{"compound": "chalcopyrite AgAlS₂", "method": "HSE06 hybrid DFT", "formation energy [eV per atom]": -0.91}
{"compound": "Li₂CO₃", "space_group": "Cc", "method": "r2SCAN0", "formation energy [eV per atom]": -1.99, "lab value": "Li2CO3 (C2/c): formation enthalpy -1200 kJ/mol (thermochemical compilation)"}
{"compound": "w-BN", "method": "r2SCAN+D4", "formation energy [eV per atom]": -1.35, "lab value": "formation enthalpy -262 kJ/mol (w-BN (wurtzitic), 298 K, derived from measured w-BN to h-BN transformation enthalpy, differential scanning calorimetry)"}
{"compound": "AuCuIn", "space_group": "F-43m", "method": "PET-OMat-S (machine-learned potential)", "formation energy [eV per atom]": -0.02}
{"compound": "TlSe-type InTe", "method": "r2SCAN meta-GGA", "formation energy [eV per atom]": -0.39, "lab value": "formation enthalpy -17.2 kcal/mol (298 K)"}
{"compound": "Na2DyInSe4", "space_group": "R-3m", "method": "r2SCAN+rVV10", "formation energy [eV per atom]": -1.50}
{"compound": "Zr₁₄CoNi₂Cu₁₇", "space_group": "P1", "method": "r2SCAN meta-GGA", "formation energy [eV per atom]": -0.21}
{"compound": "LiPtBe₂", "space_group": "Fm-3m", "method": "r2SCAN meta-GGA", "formation energy [eV per atom]": -0.53}
{"compound": "A15 Ti₃Pt", "method": "r2SCAN meta-GGA", "formation energy [eV per atom]": -0.70}
{"compound": "TiWC", "space_group": "P3m1", "method": "r2SCAN meta-GGA", "formation energy [eV per atom]": -0.56}
{"compound": "K₂AuSb", "space_group": "Cmcm", "method": "r2SCAN+rVV10", "formation energy [eV per atom]": -0.58}
{"compound": "ordered Ca₃W₀.₅Mo₀.₅O₆", "space_group": "R-3", "method": "r2SCAN meta-GGA", "formation energy [eV per atom]": -3.00}
{"compound": "AlVC2", "space_group": "R-3m", "method": "PW91", "formation energy [eV per atom]": -0.08}
{"compound": "ordered Mg₀.₅Zn₀.₅Se", "space_group": "R-3m", "method": "DFT (PBEsol)", "formation energy [eV per atom]": -0.81}
{"compound": "Cu₃Tl₂In₂Ga₈", "space_group": "I4/mmm", "method": "DFT (PBEsol)", "formation energy [eV per atom]": -0.04}
{"compound": "LaTeCl", "space_group": "P4/nmm", "method": "r2SCAN+D4", "formation energy [eV per atom]": -2.35}